rhombohedral AgCSO3F3 [R-3, #148]
functional: r²SCAN+rVV10
cell volume per atom: 13.8 A^3/atom
lab value: volume = 14.78 Å³/atom (100 K, diffraction)

Ca2VWO6 [I4/m]
functional: r²SCAN+U
magnetic moment: 0.00 μB/atom

LaYO3 [P21/m]
functional: r2SCAN
band gap pressure coefficient: -34.6 meV/GPa
theoretical band gap volume deformation potential: 2.88 eV
theoretical change in the smallest direct energy gap per unit volumetric strain: 3.28 eV
bulk modulus B: 83.3 GPa

rhombohedral Mn2Ru4GaGe [R-3m, #166]
functional: r2SCAN
number of electrons in occupied 3d states per Mn atom: 5.5
centroid of the occupied Mn 3d PDOS (EF = 0): -2.86 eV
number of electrons in occupied 4d states per Ru atom: 7.5
centroid of the occupied Ru 4d PDOS (EF = 0): -2.67 eV
number of electrons in occupied 4s states per Ga atom: 1.1
centroid of the occupied Ga 4s PDOS (EF = 0): -7.47 eV

rhombohedral CaZrO3 [R3c, #161]
functional: r2SCAN
Kurtz–Perry effective second-harmonic generation coefficient dKP: 2.88 pm/V
largest second-harmonic generation d coefficient for all-parallel polarisations: 6.14 pm/V
Miller's rule coefficient Δ: 0.093 pm/V

tetragonal Sr2Fe2OSe2F2 [I4/mmm, #139]
functional: r2SCAN
mean Sr on-site force constant: 101 N/m
mean Fe on-site force constant: 93 N/m
mean O on-site force constant: 121 N/m
mean Se on-site force constant: 93 N/m
mean F on-site force constant: 78 N/m

orthorhombic MgZnS2 [Pmc21, #26]
functional: r²SCAN with spin–orbit coupling
spin-orbit splitting energy Δ0 of the valence band: 0.067 eV
spin splitting of the valence band: 0.00 meV
conduction-band spin splitting: 0.00 meV

Zr2Fe2GeSiC [Cm]
functional: r2SCAN
Drude plasma energy ħΩ_p: 2.36 eV
vF,rms: 3.29 ×10⁵ m/s
electrical resistivity times electron MFP: 30.9 ×10⁻¹⁶ Ω m²
ωp,min: 2.12 eV
highest plasma frequency ωp in any direction: 2.52 eV
resistivity–mean free path product along the best axis: 27.8 ×10⁻¹⁶ Ω m²